B₂AsSb in R3m
functional: PBE+D3
computed smallest direct gap: 1.454 eV

rhombohedral NaN₃, +2% uniaxial strain along [11-20]
functional: HSE06@PBE
remark: doubtful: the cells may differ in a second way, such as a distortion that only some of them made, so their differences needn't come from the stated change
computed smallest direct gap: 5.753 eV

α-AlF₃ in R3̄c, -3% biaxial strain in the (0001) plane
functional: PBEsol
computed smallest direct gap: 7.989 eV
experiment: unstrained AlF3 (R-3c): band gap 11.0 eV (approximate value)

hexagonal Na₃Sb, +2% biaxial strain in the (0001) plane
functional: r2SCAN
computed smallest direct gap: 0.935 eV
experiment: Na3Sb (hexagonal, P63/mmc): band gap 1.1 eV (n-type photocathode)

H₂PbO₂ in Cm
functional: PBEsol
computed smallest direct gap: 2.466 eV

wurtzite GaN in P6₃mc, at 3 GPa
functional: HSE06@PBE
computed smallest direct gap: 3.323 eV
experiment: GaN (wurtzite, P63mc) at ambient pressure: band gap 3.39 eV (298 K)

wurtzite SiC, +3% biaxial strain in the (10-10) plane
functional: PBEsol
computed smallest direct gap: 3.742 eV
experiment: unstrained SiC (cubic, F-43m): smallest direct gap 6.0 eV (300 K)

BN in P6̄m2, +3% biaxial strain in the (0001) plane
functional: GW (G0W0 from PBE)
computed smallest direct gap: 5.750 eV
experiment: BN (hexagonal (h-BN), P63/mmc): smallest direct gap 6.45 eV (film, doped, 300 K, photocurrent excitation spectroscopy)

wurtzite GaAs in P63mc
functional: GW (G0W0 from PBE)
computed smallest direct gap: 0.928 eV
experiment: GaAs (zincblende, F-43m): band gap 1.42 eV (300 K, spectroscopic ellipsometry)

YBi₂O₄Cl in P4/mmm
functional: PBEsol
computed smallest direct gap: 1.493 eV

zinc-blende CdS in F4̄3m
functional: PBEsol
computed smallest direct gap: 0.970 eV
experiment: band gap 2.4 eV (sphalerite)

CsBr₂F in P4/mmm
functional: HSE06@PBE
computed smallest direct gap: 3.155 eV

YScN₂ in P4̄m2
functional: LDA
computed smallest direct gap: 1.906 eV

antifluorite K₂PtCl₆
functional: PBE0@PBE
computed smallest direct gap: 3.877 eV

BeZnSe₂ in R3m, +1% biaxial strain in the (0001) plane
functional: PBEsol
computed smallest direct gap: 2.216 eV

CaMg₂Sb₂ in P3̄m1, +1% uniaxial strain along [11-20]
functional: PBE+D3
computed smallest direct gap: 1.288 eV

matlockite-type SrFCl in P4/nmm
functional: rev-vdW-DF2
computed smallest direct gap: 5.836 eV

Hf2S3Se in P3m1
functional: HSE06@PBE
computed smallest direct gap: 2.336 eV

CsI in Fm3̄m
functional: PBE
computed smallest direct gap: 3.874 eV
experiment: CsI (Pm-3m): band gap 6.1 eV (300 K, Tl-activated scintillator)

Al₂S₃ in R3̄c
functional: HSEsol
computed smallest direct gap: 3.662 eV
experiment: Al2S3 (α, P61): band gap 4.1 eV (300 K)

CaZnO2 in P-4m2
functional: HSE03
computed smallest direct gap: 3.296 eV

SnSe2, sheet, two layers, turned 180°, Se over Se
functional: HSE06@PBE
computed smallest direct gap: 1.687 eV

ordered RbCl₀.₈I₀.₂ in P4/mmm, at 1.5 GPa
functional: HSE06@PBE
computed smallest direct gap: 5.084 eV

rock-salt CsF in Fm3̄m, at 6 GPa
functional: PBEsol
computed smallest direct gap: 5.268 eV